{"formula": "Pb3Sc5", "sg": "No. 193", "xc": "r²SCANh", "formation enthalpy [eV/atom]": -0.62, "observed": "formation enthalpy = -490 kJ/mol (by direct synthesis calorimetry)"}
{"formula": "Ti3B4", "sg": "No. 71", "case": "at 600 K", "xc": "r²SCAN", "phonon frequency below which 50% of the heat is carried [cm⁻¹]": 142, "phonon frequency below which 90% of the heat is carried [cm⁻¹]": 259}
{"formula": "RuAcPN", "sg": "No. 129", "case": "99Ru Mössbauer spectrum", "xc": "r²SCAN", "chemical isomer shift of Ru relative to ruthenium metal [mm/s]": -0.39, "quadrupole coupling eQV_zz at the Ru site [mm/s]": 0.12, "principal EFG component Vzz at the Ru site [×10²¹ V/m²]": 1.56, "(Vxx − Vyy)/Vzz at the Ru site": 0.00}
{"formula": "YRbO2(0001) surface", "sg": "No. 166", "case": "terminated by a half layer of Rb over O", "xc": "r²SCAN", "remark": "The ionisation energy lies outside the usual range, so it may be wrong", "isotropic surface stress f (tensile positive) [N/m]": 0.3}
{"formula": "Mn2(PO4)F", "sg": "C2/c", "xc": "r²SCAN+U", "P–O nearest-neighbor distance [Å]": 1.54, "Mn–F nearest-neighbor distance [Å]": 2.12, "Mn–O nearest-neighbor distance [Å]": 2.12}
{"formula": "PdSe2O5", "sg": "No. 15", "xc": "r²SCAN and r²SCAN+rVV10", "electronic part of the relative permittivity (εel)": 4.38, "ε0 − ε∞": 2.58, "RI": 2.09, "double refraction": 0.146, "normal-incidence reflectivity from ε∞": 0.125, "αel [Å³ per formula unit]": 14.5}
{"formula": "VCrF8", "sg": "No. 12", "xc": "r²SCAN+U+rVV10", "net magnetic moment μ [μB/atom]": 0.00}
{"formula": "perovskite calcium zirconium sulfide", "case": "nickel incorporated on the zirconium sublattice", "xc": "r²SCAN with HSE06 band edges", "remark": "further charges may be stable", "E_ZPL (electron capture, initial charge -1) [eV]": 1.47, "lattice reorganization energy λ (e⁻ capture, initial q = -1) [eV]": 0.43, "mean phonon energy Eph for capture of an electron by the -1 charge state [meV]": 36, "lower bound on the Huang–Rhys factor S for electron capture in charge state -1": 12.0, "classical barrier height Eb for radiationless electron capture at defect charge -1 [eV]": 0.62, "luminescence peak if a centre of charge -1 captures an electron radiatively [eV]": 1.04}
{"formula": "GaYF6", "sg": "No. 12", "xc": "r²SCAN+rVV10 shifted to the HSE06 gap", "direct-transition absorption onset at α = 1 × 10⁴ cm⁻¹ [eV]": 8.66, "theoretical excess of the optical onset over the energy gap [eV]": 0.14, "direct-transition absorption onset at α = 10 × 10⁴ cm⁻¹ [eV]": 9.59, "α_dir(589 nm) [per μm]": 0.00, "ideal solar cell efficiency for a 0.5 μm thick absorber with direct absorption only [%]": 0.0}
{"formula": "Ta2MnNi9", "sg": "P4/mmm", "xc": "r²SCAN", "absolute local spin moment on Mn including SOC [μ_B]": 3.86}
{"formula": "Pd4Ba2Si3", "sg": "No. 64", "xc": "r²SCAN", "volume per atom [Å^3/atom]": 20.1}
{"formula": "RuYbCa2O6", "sg": "No. 14", "xc": "r²SCAN", "effective hole mass parallel to b [m_e]": 2.7, "mh* (2° from a) [m_e]": 3.7, "hole effective mass at 2 degrees from the direction perpendicular to the ab plane [m_e]": 8.4}
{"formula": "SnAuAg", "sg": "No. 216", "xc": "r²SCAN", "N(E) within ~0.2 eV of EF [states/eV per atom]": 0.361, "average Fermi velocity [10⁵ m/s]": 11.45, "direction-averaged ωp [eV]": 7.516, "ρ × λ (directional average) [10⁻¹⁶ Ω m²]": 10.13}
{"formula": "chalcopyrite Ga0.5Al0.5P", "case": "gallium-on-aluminum antisite defect, in the growth that favours it most", "xc": "r²SCAN with HSE06 band edges", "formation energy in the 0 charge state with the Fermi level at the valence band maximum [eV]": 0.01}
{"formula": "FeMn2MoZr2", "sg": "No. 63", "case": "double counting: fixed, bands: r2scan, kelvin: 600", "xc": "r²SCAN+DMFT at 600 K with a fixed double counting", "magnetic-ion contribution to the states at the poorer edge of the DMFT gap (0 if there is no gap or a wide band sets it) [%]": 0.00}
{"formula": "Zn6Hg3CdS10", "sg": "No. 6", "xc": "LDA", "conduction-band effective mass [m_e]": 0.10}